DFT results

| Compound | Space group | Case | Theory | Remark | Result | measured |
|---|---|---|---|---|---|---|
| YSc₂In₃ | P4/mmm | - | DFT-r2SCAN | - | resistivity times mean free path along worst axis 70.5 ×10⁻¹⁶ Ω m² | - |
| CoCrO₄ (cobalt(II) chromate) | I4₁md | - | r2SCAN+U | - | absorption of a small sphere in water (400 to 700 nm) 10 μm²/μm³; absorption of a small sphere in water (700 to 1350 nm) 13 μm²/μm³ | - |
| RbScTe2 | R-3m | - | r2SCANh | - | calculated least direct gap 2.25 eV; calculated band gap with spin-orbit coupling 1.41 eV; density 4.68 g/cm³; energy above competing phases -45 meV/atom | - |
| Sr3TiV2O9 | C2 | - | r2SCAN+U | - | energy above hull 1 meV/atom; density 5.28 g/cm³ | - |
| rock-salt strontium telluride | - | - | r2SCAN+rVV10 | - | bulk modulus 37 GPa | bulk modulus 40 GPa (powder, high-pressure X-ray diffraction) |
| RbGaTe | Cmcm | - | DFT-HSE06 | - | calculated band gap with spin-orbit coupling 0.00 eV | - |
| Zr2W3Si4 | P21/c | - | DFT-r2SCAN | - | elastic constant (C46) -6.2 GPa | - |
| KNdO₂ | R3̄m | - | DFT-r2SCAN | - | energy of formation -2.85 eV/atom | - |
| Ti₃Ni₂Si₃ | Cmcm | - | DFT-r2SCAN | - | plasma frequency 2.86 eV; rms Fermi velocity 2.83 ×10⁵ m/s; resistivity times mean free path 17.9 ×10⁻¹⁶ Ω m²; lowest plasma frequency 2.46 eV; highest plasma frequency 3.21 eV; resistivity times mean free path along best axis 14.4 ×10⁻¹⁶ Ω m² | - |
| La2Zn5Sn | Cmcm | - | DFT-r2SCAN | - | permittivity at 633 nm (ε1) 0.12; permittivity at 633 nm (ε2) 23 | - |
| Ti2Pt2InSb | I-42d | +2.4% biaxial strain in the (001) plane, other dimensions held | DFT-PBEsol | - | hole mass (harmonic mean over directions) 0.820 m_e; energy relative to the unstrained cell 20.91 meV/atom; mean in-plane stress, positive in tension 6.966 GPa | - |
| InGaAs (In fraction 0.75)/InAlAs (In fraction 0.5625) heterostructure, (001) orientation, at the in-plane lattice constant of InP | - | - | HSE06+SOC | - | electron barrier from the first layer into the second 0.558 eV; hole barrier from the first layer into the second 0.287 eV; calculated first layer's gap 0.448 eV; calculated second layer's gap 1.293 eV | - |
| Al₂Si₂O₇ | C2/c | (111̄) face | DFT-r2SCAN | - | surface ionization energy 8.33 eV | - |
| BeCdPb2P4 | I-4 | - | PET-OMAD-S (machine-learned potential) | - | lowest optical phonon at the zone centre (negative if imaginary) 58.92 cm⁻¹; mean lattice thermal conductivity at 300 K 7.297 W/(m K); lattice thermal conductivity across the c axis at 300 K 7.316 W/(m K); lattice thermal conductivity along the c axis at 300 K 7.258 W/(m K); mean lattice thermal conductivity at 300 K with a single isotope of each element 7.380 W/(m K) | - |
| Rb₅LiO₂Te | P4/mmm | V_Te center | r2SCAN+rVV10 with HSE06 band edges | further charges may be stable | transition level above valence band (+2/+1) 0.56 eV; transition level below conduction band (+2/+1) 1.39 eV | - |
| NiPt | P-1 | - | DFT-r2SCAN | - | states at the Fermi level per eV per atom of its element (Ni 3d) 1.00; states at the Fermi level per eV per atom of its element (Pt 5d) 0.62 | - |
| W(110) (Im3̄m) on LaMg₃(111) (Fm3̄m), lattice match 3 | - | - | r2SCAN+rVV10 | - | work of separation 2.80 J/m²; shortest distance across 2.74 Å; contact potential 1.76 eV | - |
| YRhBi₂ | P4/nmm | - | r2SCAN+rVV10 | - | energy of formation -0.64 eV/atom | - |
| RbAgIBr6 | Imm2 | - | r2SCAN+rVV10 | - | hole mass (along c) 1.6 m_e; hole mass (along b) 5.3 m_e; hole mass (along a) 16 m_e | - |
| CrSbS₄ | C2/m | - | r2SCAN+rVV10 and PBEsol+U | - | static permittivity 14.4 | - |
| Cs2AuP | Cmcm | - | DFT-HSE06 | - | calculated smallest direct gap 1.454 eV; shear modulus (Hill average) 4.87 GPa; Young's modulus (Hill average) 13.34 GPa; Poisson's ratio (Hill average) 0.371; longitudinal speed of sound in a polycrystal 2.030 km/s; transverse speed of sound in a polycrystal 0.920 km/s | - |
| Lu(SeO₃)F | P2₁/c | - | DFT-r2SCAN | - | gap slope with pressure -6.5 meV/GPa; calculated gap slope with log volume 0.46 eV; calculated least direct gap slope with log volume 0.70 eV; hydrostatic bulk modulus 70.5 GPa | - |
| Mo₂Al₃ | P4/m | - | DFT-PBEsol | - | calculated band gap 0.00 eV | - |
| SrNbWO6 | P4/nmm | - | PET-MAD, harmonic, on a structure that the potential relaxed and DFT didn't | - | lowest optical phonon at Γ (negative if imaginary) by a learned potential 47 cm⁻¹; highest phonon at Γ without the LO shift by a learned potential 852 cm⁻¹; lowest phonon among the waves that double the cell (negative if imaginary) by a learned potential 40 cm⁻¹; most imaginary phonon (negative, or 0 if there is none) by a learned potential 0 cm⁻¹; top of the phonon spectrum by a learned potential 852 cm⁻¹; mean phonon frequency by a learned potential 319 cm⁻¹ | - |